Measured properties

[lab-measured] GaN (P63mc, 4 atoms per cell): cell volume = 45.28 Å³
[lab-measured] Y2CdSe4 (Fd-3m, Z = 8, experimental value from ICSD): cell volume = 1585 Å³
[lab-measured] EuIn2As2 (P63/mmc, Z = 2, 90 K, diffraction): cell volume = 274.2 Å³
[lab-measured] YNi2Si2 (I4/mmm, 10 atoms per cell, powder X-ray diffraction): cell volume = 149.9 Å³
[lab-measured] Lu2CCl2 (R-3m, hexagonal axes, Z = 3, X-ray diffraction): cell volume = 305.1 Å³
[lab-measured] ZrRe2 (MgZn2 type (C14), P63/mmc, Z = 4, X-ray diffraction): cell volume = 206.1 Å³
[lab-measured] TiSO5 (Pnma, Z = 4, 298 K, diffraction): cell volume = 362.6 Å³
[lab-measured] Sr3P4 (Fdd2, Z = 8): cell volume = 1451 Å³
[lab-measured] MgCO3 (calcite structure, R-3c, hexagonal axes, 30 atoms per cell, powder, 300 K, energy-dispersive XRD): cell volume = 279.5 Å³
[lab-measured] C10H8FNO4 (P-1, 48 atoms per cell, 293 K, diffraction): cell volume = 488.4 Å³
[lab-measured] Sr2TiSi2O8 (P4bm, 26 atoms per cell, 293 K, diffraction): cell volume = 347.8 Å³
[lab-measured] NaMnO2 (Pmmn, 8 atoms per cell, diffraction): cell volume = 86.71 Å³